Calculated properties

MnPdGe (Ima2)
functional: r2SCAN
formation energy: -0.4 eV/atom

HfNbAg (I4mm)
functional: RPA@PBEsol
remark: doubtful: it includes the strain energy of another functional's geometry
formation energy: 0.1 eV/atom

kesterite Ag2ZnGeS4 (I-4)
functional: LDA
remark: doubtful: it includes the strain energy of another functional's geometry
formation energy: -0.4 eV/atom
lab value: Ag2ZnGeS4 (phase not stated): formation enthalpy -448.9 kJ/mol (298.15 K, from equilibrium with GeS, Ge and ZnS, extrapolated from about 500 K, EMF of galvanic cells)

NaSb (P21/c)
functional: BEEF-vdW
formation energy: -0.3 eV/atom
lab value: formation enthalpy -62.75 kJ/mol (298.15 K, National Bureau of Standards selected value)